DFT results

| Compound | Space group | System | Method | K0 [GPa] | experiment |
|---|---|---|---|---|---|
| BeZnSe2 | R3m | - | GGA-PBEsol | 71 | - |
| NbTc2Al | Fm-3m | - | r²SCAN | 230 | - |
| ThMn2B6 | Immm | - | r²SCAN | 215 | - |
| BaMo3Te3 | P63/m | - | r2SCAN+rVV10 | 56 | - |
| NiPdCl6 | R-3 | - | r2SCAN+rVV10 | 48 | - |
| BaNi2Ru2B4 | P-4 | - | GGA-PBE | 171 | - |
| B2 MgTl | - | - | GGA-PBEsol | 39 | - |
| PdBe | Pm-3m | constrained to the PdCu lattice | PET-OMAD-S (machine-learned potential) | 83 | - |
| ordered Ba0.5Sr0.5F2 | P4/mmm | - | PET-OMAD-S (machine-learned potential) | 64 | - |
| Li4UO5 | I4/m | - | r2SCAN+rVV10 | 93 | - |
| Li7YbBi3 | I4mm | - | r2SCAN+rVV10 | 31 | - |
| VZrTiN3 | I4mm | - | GGA-PBEsol | 279 | - |
| ordered SrTe0.75S0.25 | Pm-3m | - | GGA-PBEsol | 38 | - |
| CsC2N3 | P1 | - | r2SCAN+rVV10 | 31 | - |
| B20 RuSi | - | - | PET-OMAD-S (machine-learned potential) | 203 | - |
| FeVN2 | P63/mmc | - | r²SCAN | 203 | - |
| PtCuAl3 | P3m1 | - | EAM (force field) | 87 | - |
| In4Sb3P | P-43m | - | GGA-PBEsol | 47 | - |
| Ta3W3Al2 | R32 | - | r²SCAN | 220 | - |
| AlB2-type TaB2 | P6/mmm | - | r²SCAN | 316 | bulk modulus = 336.3 GPa (AlB2-type hexagonal, powder, equation of state from high-pressure X-ray diffraction) |
| Sc3TiCu2Si3 | Amm2 | - | r²SCAN | 113 | - |
| TaMoC2 | P-3m1 | - | DFT-LDA | 348 | - |
| ZrSiC2 | P3m1 | - | GGA-PBEsol | 165 | - |
| ordered Al0.75In0.25P | P-43m | - | GGA-PBEsol | 82 | - |